First-principles data

crystal; symmetry; case; method; remark; result; experiment
SrGaSn₃; #107; -; PET-OMAD-S (machine-learned potential); -; "isotropic Poisson ratio (VRH) 0.389; longitudinal wave velocity of the polycrystalline aggregate 3.066 km s⁻¹; vt (polycrystal) 1.309 km s⁻¹; Debye characteristic temperature from elastic data 145.2 K"; -
Rb₂CdZnF₆; #225; -; PBEsol; -; "isotropic Poisson ratio (VRH) 0.316; longitudinal wave velocity of the polycrystalline aggregate 4.725 km s⁻¹; vt (polycrystal) 2.451 km s⁻¹; Debye characteristic temperature from elastic data 328.7 K"; -
Sr₂ZrPdO₆; #225; -; PBEsol; -; "isotropic Poisson ratio (VRH) 0.274; longitudinal wave velocity of the polycrystalline aggregate 6.970 km s⁻¹; vt (polycrystal) 3.890 km s⁻¹; Debye characteristic temperature from elastic data 551.0 K"; -
NbN; #225; lattice fixed to that of HfN; HSE06; -; "isotropic Poisson ratio (VRH) 0.293; longitudinal wave velocity of the polycrystalline aggregate 6.888 km s⁻¹; vt (polycrystal) 3.724 km s⁻¹; Debye characteristic temperature from elastic data 547.4 K"; "unstrained NbN (Fm-3m): Poisson's ratio 0.26 (sound velocity), Debye temperature 363 K (calorimetric, heat capacity); unstrained NbN (hexagonal epsilon-NbN, P63/mmc): longitudinal speed of sound 8.77 km/s (ceramic, 300 K, ultrasonic interferometry), transverse speed of sound 4.91 km/s (ceramic, 300 K, ultrasonic interferometry)"
Y₆Al₂CrN₃; #12; -; PBEsol; not the ground state; "isotropic Poisson ratio (VRH) 0.253; longitudinal wave velocity of the polycrystalline aggregate 5.501 km s⁻¹; vt (polycrystal) 3.163 km s⁻¹; Debye characteristic temperature from elastic data 389.1 K"; -
ZrAuIn; #216; -; PBEsol; -; "isotropic Poisson ratio (VRH) 0.303; longitudinal wave velocity of the polycrystalline aggregate 4.376 km s⁻¹; vt (polycrystal) 2.326 km s⁻¹; Debye characteristic temperature from elastic data 275.9 K"; -
SnHf₂SiO₈; #12; -; r2SCAN; doubtful: two programs disagree under PBEsol; "isotropic Poisson ratio (VRH) 0.277; longitudinal wave velocity of the polycrystalline aggregate 7.115 km s⁻¹"; -
Gd₃Sc₃TeO₁₂; #146; -; PBEsol; -; "isotropic Poisson ratio (VRH) 0.299; longitudinal wave velocity of the polycrystalline aggregate 6.178 km s⁻¹; vt (polycrystal) 3.308 km s⁻¹; Debye characteristic temperature from elastic data 473.2 K"; -